Computed values

Ba2MgCl6 (space group P21/c, no. 14) was studied in PET-MAD, harmonic, at constant volume, on a structure that the potential relaxed and DFT didn't, where its harmonic heat capacity at 298 K by a learned potential equals 213.3 J/(mol K).
B9O13Cl (space group P21) was studied in r2SCAN+rVV10, harmonic, at constant volume, where its harmonic heat capacity at 298 K by r2SCAN equals 267 J/(mol K).
TaPd2 (space group Immm, no. 71) was studied in DFT (PBEsol), where its lowest optical phonon at the zone centre (negative if imaginary) equals 121.5 cm⁻¹, its mean linear thermal expansion coefficient at 300 K equals 8.527 10⁻⁶/K, its mean Grüneisen parameter at 300 K equals 2.247, its heat capacity at constant pressure at 300 K equals 74.22 J/(mol K) and its entropy at 298.15 K equals 108.57 J/(mol K).
Within DFT (PBEsol), SrSi (space group Cmcm) is found to have a lowest optical phonon at the zone centre (negative if imaginary) of 110.0 cm⁻¹, a mean linear thermal expansion coefficient at 300 K of 13.33 10⁻⁶/K, a mean Grüneisen parameter at 300 K of 1.284, a heat capacity at constant pressure at 300 K of 48.06 J/(mol K) and an entropy at 298.15 K of 67.90 J/(mol K).
CsCaH3 (space group Pm-3m, no. 221) was studied in PET-OMAD-S (machine-learned potential), where its lowest optical phonon at the zone centre (negative if imaginary) equals 112.4 cm⁻¹, its mean linear thermal expansion coefficient at 300 K equals 18.10 10⁻⁶/K, its mean Grüneisen parameter at 300 K equals 0.885, its heat capacity at constant pressure at 300 K equals 84.60 J/(mol K) and its entropy at 298.15 K equals 107.90 J/(mol K).
α-Mg3Sb2 was studied in PET-OMAD-S (machine-learned potential), where its entropy at 298.15 K equals 185.80 J/(mol K). Experimentally, Mg3Sb2 (P-3m1) has a standard entropy of 136.6 J/(mol K) (hexagonal, 298 K).
bcc Ta was studied in DFT (PBE), where its mean linear thermal expansion coefficient at 300 K equals 7.109 10⁻⁶/K, its mean Grüneisen parameter at 300 K equals 1.827, its heat capacity at constant pressure at 300 K equals 25.52 J/(mol K) and its entropy at 298.15 K equals 41.97 J/(mol K). In experiments on it, the linear thermal expansion coefficient is 6.5 10⁻⁶/K (at STP), the Grüneisen parameter is 1.7 (298 K), the heat capacity is 25 J/(mol K) (bcc, 293 K) and the standard entropy is 41.51 J/(mol K) (bcc, 298 K).
ZrScRu2 (space group P4/mmm, no. 123) was studied in PET-OMAD-S (machine-learned potential), where its mean linear thermal expansion coefficient at 300 K equals 8.072 10⁻⁶/K, its mean Grüneisen parameter at 300 K equals 1.659, its heat capacity at constant pressure at 300 K equals 94.36 J/(mol K) and its entropy at 298.15 K equals 121.64 J/(mol K).
RuIr (space group P-6m2) was studied in DFT (PBEsol), where its lowest optical phonon at the zone centre (negative if imaginary) equals 169.8 cm⁻¹, its mean linear thermal expansion coefficient at 300 K equals 5.896 10⁻⁶/K, its thermal expansion coefficient across the c axis at 300 K equals 4.953 10⁻⁶/K, its thermal expansion coefficient along the c axis at 300 K equals 7.780 10⁻⁶/K, its mean Grüneisen parameter at 300 K equals 2.260 and its heat capacity at constant pressure at 300 K equals 48.68 J/(mol K).
CaAc2P2 (space group P4/nmm) was studied in PBEsol, harmonic, at constant volume, where its harmonic heat capacity at 298 K by PBEsol equals 119.0 J/(mol K).
CsRbPtP2 (space group Cmcm, no. 63) was studied in r2SCAN+rVV10, harmonic, at constant volume, where its harmonic heat capacity at 298 K by r2SCAN equals 117.0 J/(mol K).
NaCl-type YS (at 1 GPa) was studied in PET-OMAD-S (machine-learned potential), where its mean linear thermal expansion coefficient at 300 K equals 10.79 10⁻⁶/K, its mean Grüneisen parameter at 300 K equals 1.746, its heat capacity at constant pressure at 300 K equals 46.22 J/(mol K) and its entropy at 298.15 K equals 58.76 J/(mol K).
K4ZnAs2 (space group R-3m, no. 166) was studied in DFT (PBEsol), where its mean linear thermal expansion coefficient at 300 K equals 26.76 10⁻⁶/K, its thermal expansion coefficient across the c axis at 300 K equals 34.19 10⁻⁶/K, its thermal expansion coefficient along the c axis at 300 K equals 11.88 10⁻⁶/K, its mean Grüneisen parameter at 300 K equals 1.170, its heat capacity at constant pressure at 300 K equals 174.51 J/(mol K) and its entropy at 298.15 K equals 316.26 J/(mol K).
Within DFT (PBEsol), C-type Lu2Si2O7 is found to have a lowest optical phonon at the zone centre (negative if imaginary) of 89.30 cm⁻¹, a mean linear thermal expansion coefficient at 300 K of 1.315 10⁻⁶/K, a mean Grüneisen parameter at 300 K of 0.260, a heat capacity at constant pressure at 300 K of 190.6 J/(mol K) and an entropy at 298.15 K of 197.9 J/(mol K). In the lab, Lu2Si2O7 (C2/m) shows a linear thermal expansion coefficient of 5.4 10⁻⁶/K (polycrystal, 295 to 1523 K, dilatometry up to 1250 °C).
Within DFT (PBEsol), CSi7 (space group P3m1, no. 156) (remark: doubtful: differences from other cells or methods may come from unequal k-meshes, smearings or other settings) is found to have a mean linear thermal expansion coefficient at 300 K of -0.119 10⁻⁶/K, a mean Grüneisen parameter at 300 K of -0.019 and an entropy at 298.15 K of 166.56 J/(mol K).
rutile-type SiO2 was studied in PET-OMAD-S (machine-learned potential), where its mean linear thermal expansion coefficient at 300 K equals 4.555 10⁻⁶/K, its mean Grüneisen parameter at 300 K equals 1.258, its heat capacity at constant pressure at 300 K equals 42.81 J/(mol K) and its entropy at 298.15 K equals 25.296 J/(mol K). Measurements on it find a linear thermal expansion coefficient of 8 10⁻⁶/K (stishovite, along a, 291 to 773 K), a Grüneisen parameter of 1.2 (stishovite), a heat capacity of 42.99 J/(mol K) (298.15 K, evaluated compilation) and a standard entropy of 24 J/(mol K) (polycrystal, 298.15 K, thermal relaxation calorimetry).
LaYIrI (space group P-3m1, no. 164) was studied in a learned potential, harmonic, at constant volume, on a structure that the potential relaxed and DFT didn't, where its harmonic heat capacity at 298 K by a learned potential equals 97.6 J/(mol K).
Within PET-OMAD-S (machine-learned potential), fluorite-type PtGa2 (space group Fm-3m, no. 225) is found to have a lowest optical phonon at the zone centre (negative if imaginary) of 169.4 cm⁻¹, a mean linear thermal expansion coefficient at 300 K of 12.32 10⁻⁶/K, a mean Grüneisen parameter at 300 K of 1.988, a heat capacity at constant pressure at 300 K of 73.53 J/(mol K) and an entropy at 298.15 K of 116.31 J/(mol K).
Within PBEsol, harmonic, at constant volume, Ca2IrH6 (space group Fm-3m, no. 225) (element: H) is found to have a harmonic heat capacity at 298 K by PBEsol of 108.0 J/(mol K).
Li2NiRu3Si2 (space group P-4m2, no. 115) was studied in PBEsol, harmonic, where its ratio of the lowest phonon gap's upper edge to its lower (1 if there is no gap) by PBEsol equals 1.34, its zero-point energy by PBEsol equals 53.3 meV per atom, its vibrational entropy at 298 K by PBEsol equals 184.0 J/(mol K) and its harmonic heat capacity at 298 K by PBEsol equals 166.4 J/(mol K).
Within DFT (PBEsol), matlockite (PbFCl) is found to have a lowest optical phonon at the zone centre (negative if imaginary) of 45.33 cm⁻¹, a mean linear thermal expansion coefficient at 300 K of 28.73 10⁻⁶/K, a thermal expansion coefficient across the c axis at 300 K of 30.37 10⁻⁶/K, a thermal expansion coefficient along the c axis at 300 K of 25.45 10⁻⁶/K, a mean Grüneisen parameter at 300 K of 2.462 and a heat capacity at constant pressure at 300 K of 76.02 J/(mol K).
alpha-CsCl was studied in PET-OMAD-S (machine-learned potential), where its mean linear thermal expansion coefficient at 300 K equals 51.70 10⁻⁶/K, its mean Grüneisen parameter at 300 K equals 2.299, its heat capacity at constant pressure at 300 K equals 54.46 J/(mol K) and its entropy at 298.15 K equals 102.76 J/(mol K). When it is measured, the linear thermal expansion coefficient is 49.5 10⁻⁶/K (B2, 303 to 348 K), the Grüneisen parameter is 2.06 (CsCl type, 270 K, thermal expansion), the heat capacity is 53 J/(mol K) (298 K) and the standard entropy is 101.17 J/(mol K) (298 K).
NaInSe2 (space group R-3m, no. 166) was studied in DFT (PBEsol), where its entropy at 298.15 K equals 159.32 J/(mol K).
Within PBEsol, harmonic, K2NaSb (space group F-43m, no. 216) (element: Na) is found to have a ratio of the lowest phonon gap's upper edge to its lower (1 if there is no gap) by PBEsol of 1, a zero-point energy by PBEsol of 17.9 meV per atom, a vibrational entropy at 298 K by PBEsol of 188.8 J/(mol K), a mean frequency of Na's vibrations by PBEsol of 118 cm⁻¹, a mean force constant of Na by PBEsol of 20 N/m and a root-mean-square displacement of Na along one axis at 0 K by PBEsol of 0.0853 Å.